{"formula": "F₅Pu₂", "sg": "C2/c", "xc": "r2SCAN", "shear elastic modulus [GPa]": 37.7, "elastic modulus (E) [GPa]": 99.3, "ν": 0.32, "density ρ [g/cm^3]": 9.41, "bulk modulus [GPa]": 89.0, "universal anisotropy index A^U": 0.35}
{"formula": "CaZrTi2O7", "sg": "P-1", "xc": "r2SCAN", "average Bader volume of Ca [Å^3]": 11.3, "average Bader volume of Zr [Å^3]": 10.1, "average Bader volume of Ti [Å^3]": 7.0, "average Bader volume of O [Å^3]": 13.1}
{"formula": "haydeeite (Cl₂Cu₃H₆MgO₆)", "xc": "revTPSS", "computed VBM–CBM gap [eV]": 0.7}
{"formula": "cubic TbNiSb(110) deposited on cubic GaAs(110)", "xc": "r2SCAN+rVV10", "W_sep [J/m²]": 1.36, "shortest interfacial contact distance [angstrom]": 2.39, "interface dipole [eV]": -0.989}
{"formula": "BiISe", "sg": "P6₃mc", "xc": "LDA", "hole effective mass (harmonic mean over directions) [m₀]": 1.087, "shear modulus (VRH average) [GPa]": 15.44, "isotropic Young's modulus in the Voigt–Reuss–Hill (VRH) scheme [GPa]": 39.67, "C11 [GPa]": 57.42, "C12 [GPa]": 24.96, "C13 [GPa]": 19.50}
{"formula": "Na2Er2B2TeO10", "sg": "P21/c", "xc": "r2SCAN", "Vzz at the Na nucleus [×10²¹ V/m²]": -1.03, "quadrupole asymmetry parameter for sodium": 0.30, "modulus of the sodium nuclear quadrupole coupling e²Qq/h [MHz]": 2.59, "highest Na NQR frequency [MHz]": 1.31, "Vzz at the B nucleus [×10²¹ V/m²]": 2.68, "quadrupole asymmetry parameter for boron": 0.42}
{"formula": "La8Si5Bi", "sg": "I-4", "xc": "r2SCAN", "bulk elastic modulus [GPa]": 52}
{"formula": "Ba₂BiInS₅", "sg": "Cmc2₁", "case": "electrons as charge carriers", "xc": "HSE06 + SOC", "S at carrier concentration 1e+18 cm⁻³ and T = 900 K [uV/K]": -670, "S at carrier concentration 1e+19 cm⁻³ and T = 900 K [uV/K]": -471, "S at carrier concentration 1e+20 cm⁻³ and T = 900 K [uV/K]": -273, "S at carrier concentration 1e+21 cm⁻³ and T = 900 K [uV/K]": -79}
{"formula": "anti-CdI2-type OTi₂", "sg": "P-3m1", "case": "2p core orbital of titanium, reference: titanium, in space group 194", "xc": "r2SCAN", "BE relative to EF [eV]": 454.16, "core-level shift (CLS) [eV]": 0.36, "initial-state contribution to the binding energy shift [eV]": 0.35, "final-state contribution to the core-level shift [eV]": 0.02}
{"formula": "AuNa₂P", "sg": "Cmcm", "xc": "r2SCAN", "shear elastic modulus [GPa]": 17.0, "elastic modulus (E) [GPa]": 44.0, "ν": 0.30, "density ρ [g/cm^3]": 5.33, "bulk modulus [GPa]": 34.7, "universal anisotropy index A^U": 3.1}
{"formula": "AgIn₃La", "sg": "I4mm", "xc": "PBEsol", "C33 [GPa]": 108.5, "C44 [GPa]": 33.86, "direction-averaged Drude plasma frequency [eV]": 3.492, "unscreened plasma energy in the basal plane [eV]": 4.054, "ωp ∥ c [eV]": 1.927, "directionally averaged resistivity–mean free path product [10⁻¹⁶ Ω m²]": 31.01}
{"formula": "GePt₁₀Si", "sg": "P-1", "xc": "PET-OMAD-S (machine-learned potential)", "remark": "doubtful: it relaxed to a cell whose proportions differ from the given one's by over 8%", "bulk elastic modulus [GPa]": 238}
{"formula": "P41212 SiO2(100) on P-4m2 Ga2AsP(100) [zincblende (110)]", "xc": "r2SCAN+rVV10", "shortest interfacial contact distance [angstrom]": 1.66}
{"formula": "Br₆CsPb₂Tl", "sg": "R3", "xc": "r2SCAN+rVV10", "ΔEf [eV per atom]": -1.2}
{"formula": "β-W", "xc": "TM", "remark": "doubtful", "density of states within about 0.2 eV of the Fermi energy [states/eV per atom]": 0.336}
{"formula": "Cd₅Mg₃S₇Te", "sg": "Cm", "xc": "GLLB-SC", "hole effective mass (harmonic mean over directions) [m₀]": 0.601}
{"formula": "Au₂CaSiTe₄", "sg": "I222", "xc": "r2SCAN+rVV10", "me*[010] [m₀]": 0.33, "c-axis electron effective mass [m₀]": 0.39, "a-axis electron effective mass [m₀]": 0.42}
{"formula": "HfMg₂O₆V", "sg": "P1", "xc": "r2SCAN+U", "distance to the convex hull [meV per atom]": 66, "density ρ [g/cm^3]": 5.84, "ΔHf (incl. SOC) [eV per atom]": -3.087}
{"formula": "BaMg3TiN4", "sg": "Cm", "case": "Mg vacancy, site 2a at 0.37 0 0.19, in the growth that favours it most", "xc": "r2SCAN with HSE06 band edges", "remark": "further charges may be stable", "E_f(q = -2, EF = E_VBM) [eV]": 6.77}
{"formula": "Mg2AgAlSe4", "sg": "I-42m", "case": "+0.8% biaxial strain in the (001) plane", "xc": "HSE06", "computed VBM–CBM gap [eV]": 2.8}
{"formula": "Ga₂Se₅", "sg": "C2/m", "case": "two-dimensional structure, 1-layer", "xc": "r2SCAN+D4", "surface ionization potential [eV]": 5.6}
{"formula": "Hg₂Mg₂S₃Se", "sg": "Pmm2", "case": "same cell size and shape as Cd₂Mg₂S₃Se", "xc": "HSE06", "lowest optical phonon frequency at Γ (imaginary shown as negative) [cm-1]": 27.30}
{"formula": "Ag3UI2F6", "sg": "C2/m", "xc": "r2SCAN+U", "valence-band hole effective mass at an angle of 4° to the reciprocal axis c* [m₀]": 0.80, "effective mass of holes in the b direction [m₀]": 1.2, "hole effective mass at 4° from the a axis [m₀]": 3.4}
{"formula": "SSeW", "sg": "P-6m2", "xc": "HSE06+D3", "computed VBM–CBM gap [eV]": 1.2, "experiment": "SSeW (P3m1): optical gap = 1.89 eV (film, 1 layer, 4 K, reflectance contrast and photoluminescence)"}
{"formula": "FeMn₃O₈", "sg": "P6₃mc", "xc": "r2SCAN+U", "magnetisation μ0M [T]": 0.38}
{"formula": "Au₅Pd₂", "sg": "C2/c", "case": "(201) surface", "xc": "r2SCAN", "surface energy σ [J/m²]": 1.0}
{"formula": "NiSc", "sg": "Pm-3m", "xc": "r2SCAN", "intrinsic resistivity at 300 K [μΩ·cm]": 8}
{"formula": "Ag₆Ir", "sg": "I4/mmm", "xc": "PBEsol", "remark": "without LO-TO splitting", "highest-frequency Γ mode without LO–TO splitting [cm-1]": 183}
{"formula": "Co₂IrMo", "sg": "Cmcm", "xc": "r2SCAN", "remark": "metallic, and in good metals electrons carry most of the heat", "B/G ratio": 1.94, "longitudinal speed of sound [km s⁻¹]": 5.79, "speed of sound (transverse waves) [km s⁻¹]": 3.20, "average elastic wave velocity vm [km s⁻¹]": 3.57, "Debye temperature [K]": 456, "glass limit of κ_lat [W/mK]": 1.3}
{"formula": "AlCu₄La₂Zn₃", "sg": "P-4m2", "xc": "r2SCAN", "hyperbolic spectral bandwidth Δ(ħω) [eV]": 0.00, "average interband ε₂ between 800 and 2500 nm": 51}
{"formula": "Ga₂MgY₂", "sg": "P4/mbm", "xc": "r2SCAN", "shear elastic modulus [GPa]": 45.4, "elastic modulus (E) [GPa]": 111, "ν": 0.22, "density ρ [g/cm^3]": 4.86, "bulk modulus [GPa]": 66.8, "universal anisotropy index A^U": 1.1}
{"formula": "C₈H₈Br₂CoN₂S₂", "sg": "C2/c", "case": "(11-1) surface, H termination above H and C", "xc": "r2SCAN+rVV10", "local magnetic moment of the topmost Co atoms [Bohr magnetons]": 2.37}